Computed values

## Ti3WMo2B4 (Amm2)
r²SCAN results
r2SCAN electron-phonon resistivity at 300 K in the lowest-resistivity direction: 7.64 μΩ cm
r2SCAN electrical resistivity anisotropy ratio (max/min): 2.19
r2SCAN electron-phonon resistivity at 77 K in the Ziman approximation: 0.75 μΩ cm
temperature coefficient of resistivity (TCR) due to electron-phonon scattering at 300 K: 0.450 % per K
Drude mean free time of electrons at 300 K from the r2SCAN functional: 26.2 fs
r2SCAN plasma frequency: 3.95 eV

## MnSO4 (Pmn21), at 600 kelvin
r²SCAN+U results
phonon frequency at which cumulative κ_lat reaches 50% of the total: 65 1/cm
phonon frequency at which cumulative κ_lat reaches 90% of the total: 197 1/cm

## TaMn3 (P3m1)
r²SCAN results
shear modulus μ: 103 GPa
Young's modulus E: 233 GPa

## ordered Mg0.5Cd0.5Te (I-42d), holes
HSE06 + SOC results
peak relaxation-time-normalized power factor at 300 K: 6.9 ×10¹⁰ W/(m K² s)
peak relaxation-time-normalized power factor at 600 K: 20 ×10¹⁰ W/(m K² s)
peak relaxation-time-normalized power factor at 900 K: 37 ×10¹⁰ W/(m K² s)

## Hf2Pd3Au3 (R32)
r²SCAN results
nearest-neighbour Pd–Au distance: 2.58 Å
nearest-neighbour Hf–Pd distance: 2.86 Å

## AuPTe (Cm), +1.2% uniaxial strain parallel to [010]
HSE06 results
calculated band gap: 0.00 eV

## Y12Cu6Bi (Im-3)
r²SCAN results
ω_p: 1.56 eV
root mean square (RMS) electron velocity on the Fermi surface: 1.65 ×10⁵ m/s
ρ·λ: 37.6 ×10⁻¹⁶ Ω m²
degree of transport spin polarisation: 5 %

## Zn2InPN4 (Pmn21)
r²SCAN results
electron effective mass m_e* along the a direction: 0.24 m_e
electron m* (∥ c): 0.28 m_e
effective electron mass in the b direction: 0.31 m_e

## RbBiCr4O14 (P21/c), N on O's site, site 4e at 0.31 0.1 0.8, in equilibrium with the phases into which the crystal would decompose
r²SCAN with HSE06 band edges results
remark: further charges may be stable
E_form at the VBM (q = +3): 0.45 eV
E_form at the VBM (q = +2): 2.21 eV
E_form at the VBM (q = +1): 3.14 eV
E_form at the VBM (q = 0): 5.28 eV
E_form at the VBM (q = -1): 6.93 eV

## SrAg2ZnSn (Imm2)
r²SCAN results
shear modulus μ: 18.8 GPa
Young's modulus E: 50.8 GPa
Poisson ratio: 0.36
ρ_calc: 6.91 g/cm3
bulk modulus B: 58.2 GPa
universal elastic anisotropy (A_U): 0.92

## MnHfCl6 (R-3)
HSE06 results
lowest Γ-point phonon frequency excluding acoustic modes (imaginary reported as negative): 83.04 1/cm

## BaCeCuS3 (Cmcm)
HSE06 results
calculated band gap: 2.23 eV
lab value: BaCeCuS3 (orthorhombic Eu2CuS3 type, Pnma): band gap = 1.8 eV (powder, 300 K, UV-vis absorption)

## K2MnP2S6 (P21/c)
r²SCAN+rVV10 results
nearest-neighbour P–S distance: 2.02 Å
nearest-neighbour Mn–S distance: 2.60 Å
nearest-neighbour K–S distance: 3.19 Å

## Nb2P4O15 (P21), N on O's site, site 2a at 0.48 0.77 0.72, in the growth that favours it most
r²SCAN with HSE06 band edges results
formation energy with the Fermi level at midgap: 2.75 eV

## AgAuF6 (R-3)
r²SCAN results
energy above the convex hull: 0.0 meV per atom
energy of cohesion: 2.64 eV per atom
ρ_calc: 5.16 g/cm3
DFT+SOC formation energy: -1.228 eV per atom

## Zr4CoPd (P4/mmm), on the lattice of Ti4CoPd
r²SCAN results
remark: without LO-TO splitting
top zone-centre optical mode: 290 1/cm

## P21/c SrNb2O6(011) on P21/c Ba2TiO4(001)
r²SCAN+rVV10 results
W_sep: 1.58 J/m2
shortest distance across the interface: 2.02 Å
dipole-induced potential shift at the interface: 0.648 eV

## MoPt2Ag (P4/mmm)
r²SCAN results
imaginary part of the interband dielectric function at 0.5 eV: 68
imaginary part of the interband dielectric function at 0.75 eV: 67
imaginary part of the interband dielectric function at 1 eV: 52
imaginary part of the interband dielectric function at 1.25 eV: 42
imaginary part of the interband dielectric function at 1.5 eV: 35
imaginary part of the interband dielectric function at 2 eV: 24

## KPrTe2 (R-3m), electrons
r²SCAN + SOC results
S (300 K, doping 1e+18 cm⁻³): -525 μV/K
S (300 K, doping 1e+19 cm⁻³): -329 μV/K
S (300 K, doping 1e+20 cm⁻³): -149 μV/K
S (300 K, doping 1e+21 cm⁻³): -43 μV/K

## Na2Co(CO3)2 (P-1)
r²SCAN+U results
number of electrons in occupied 3d states per Co atom: 7.2
VBM-referenced center of mass of the occupied Co 3d partial DOS: -2.48 eV
number of electrons in occupied 2p states per C atom: 1.4
VBM-referenced center of mass of the occupied C 2p partial DOS: -6.62 eV
number of electrons in occupied 2p states per O atom: 4.9
VBM-referenced center of mass of the occupied O 2p partial DOS: -3.73 eV

## BaYAlTiO6 (Cm)
r²SCAN results
clamped-ion permittivity ε_∞ computed with the r2SCAN functional: 4.85

## NbV5W4 (110) (P4/mmm), 4.3 Å thick layer
MS-B86bl results
work function φ: 4.54 eV

## YbMn4Al8 (I4/mmm)
r²SCAN results
average Bader volume per Yb atom: 15.7 Å^3
average Bader volume per Mn atom: 18.4 Å^3
average Bader volume per Al atom: 14.0 Å^3

## Ba5P2O2 (Fmmm)
r²SCAN+rVV10 shifted to the HSE06 gap results
calculated excess of the optical onset over the energy gap: 0.15 eV
direct absorption onset at α = 10 μm⁻¹: 2.23 eV
optical absorption coefficient for vertical transitions at a wavelength of 589 nm: 9.8 per μm
photovoltaic efficiency limit of a 0.5 μm film from direct optical transitions: 27.6 %

## Ba2Gd2Si4O13 (C2/c)
r²SCAN results
m_h* along b: 6.3 m_e
effective hole mass parallel to a: 8.7 m_e

## V2Pd9Sb (P4/mmm)
r²SCAN results
maximum integrated spin magnetization within an atomic sphere: 1.86 μ_B

## BaAl2GeO6 (C2/c)
r²SCAN results
Bader partial charge averaged over Ba sites: 1.64 e
Bader partial charge averaged over Al sites: 2.57 e
Bader partial charge averaged over Ge sites: 2.47 e
Bader partial charge averaged over O sites: -1.54 e

## CaSc2O4 (Pnma)
r²SCAN+rVV10 results
V/N: 11.6 Å³ per atom
lab value: volume = 11.80 Å³/atom (diffraction)

## LaSc2Ga2 (I4/mmm)
HSE06 results
remark: doubtful: it includes the strain energy of another functional's geometry
ΔE_f: -0.59 eV per atom

## Cu(O2)F (C2221), at 600 kelvin
r²SCAN+rVV10 results
third-order force as a percentage of the second-order force for classical thermal displacements: 23
percent 4-phonon contribution to τ⁻¹ of heat-carrying phonons: 18
percentage of lattice thermal conductivity from wave-like tunnelling: 10

## YNiCuGa2 (I-4m2)
r²SCAN results
imaginary part of the interband dielectric function at 0.5 eV: 65
imaginary part of the interband dielectric function at 0.75 eV: 35
imaginary part of the interband dielectric function at 1 eV: 23
imaginary part of the interband dielectric function at 1.25 eV: 15
imaginary part of the interband dielectric function at 1.5 eV: 11
imaginary part of the interband dielectric function at 2 eV: 8.4

## 4H-SiC, Mg atom occupying a Si lattice site, Wyckoff position 2a (0, 0, 0)
HSE06 results
(+1/0) charge transition level above the VBM: 0.13 eV
(+1/0) charge transition level below the CBM: 3.01 eV
(0/-1) charge transition level above the VBM: 0.70 eV
(0/-1) charge transition level below the CBM: 2.45 eV
(-1/-2) charge transition level above the VBM: 1.20 eV
(-1/-2) charge transition level below the CBM: 1.95 eV